First-principles data

tetragonal CaB2C2 (space group I4/mcm, No. 140)
functional: HSEsol
calculated least direct gap: 1.62 eV
density: 2.75 g/cm³
energy above competing phases: -70 meV/atom

MgNi2Sn2 (space group P-3m1)
functional: r2SCAN meta-GGA
shear modulus: 57 GPa
Young's modulus: 145 GPa

monoclinic InSiTe3 (space group C2/m, No. 12), ultrathin sheet, 1 layer
functional: rVV10
surface ionization energy: 5.35 eV

Ta2NbTe2Se4 (space group P3m1)
functional: r2SCAN+rVV10
plasma frequency: 1.63 eV
rms Fermi velocity: 2.47 ×10⁵ m/s
resistivity times mean free path: 50.4 ×10⁻¹⁶ Ω m²
lowest plasma frequency: 0.01 eV
highest plasma frequency: 1.99 eV
resistivity times mean free path along best axis: 33.6 ×10⁻¹⁶ Ω m²

amorphous Hf48Nb22La20Ba10 oxide
functional: r2SCAN+rVV10
remark: a learned potential made the glass
Cahill-Pohl minimum thermal conductivity at 300 K: 0.80 W/(m K)
Cahill-Pohl minimum thermal conductivity at high temperature: 0.87 W/(m K)
longitudinal speed of sound: 4.49 km/s
transverse speed of sound: 2.33 km/s

hexagonal AuLiGe2 (space group P-6m2, No. 187)
functional: SOGGA
remark: without LO-TO splitting
top optical phonon: 402 cm-1

Ag4AuZn4 (space group I4/mmm)
functional: r2SCAN meta-GGA
field gradient Vzz (Ag): 3.37 ×10²¹ V/m²
field gradient's asymmetry (Ag): 0.12
field gradient Vzz (Zn): 0.47 ×10²¹ V/m²
field gradient's asymmetry (Zn): 0.25
quadrupole coupling size (Zn): 1.37 MHz
highest NQR line (Zn): 0.407 MHz

Ag6Mo10O33 (space group P-1), Ta on Mo's site, site 2i at 0.18 -0.0 0.68, in equilibrium with the phases into which the crystal would decompose
functional: r2SCAN with HSE06 band edges
remark: further charges may be stable
formation energy with Fermi level in mid gap: 1.24 eV

monoclinic ScAuCaTe3 (space group P21/m, No. 11)
functional: r2SCAN+rVV10
hole mass (along b): 0.096 m_e
hole mass (normal to the bc plane): 0.81 m_e
hole mass (along c): 1.6 m_e

trigonal GaLaGe2 (space group P-3m1, No. 164)
functional: r2SCAN meta-GGA
states at the Fermi level: 0.53 per eV per atom

tantalum-oxygen glass (28.6 at.% Ta and 71.4 at.% O), Hf-for-Ta substitution (Hf_Ta), mean over sites
functional: HSE06 hybrid DFT
remark: this method missed its lab check; a learned potential made the glass
vertical level above valence band (charge 0 to -1): 2.68 eV
vertical level below conduction band (charge 0 to -1): 2.21 eV

trigonal Ti3NiS6 (space group P-31c, No. 163)
functional: r2SCAN meta-GGA
volume: 17.1 Å³/atom
measured: volume = 16.95 Å³/atom (diffraction)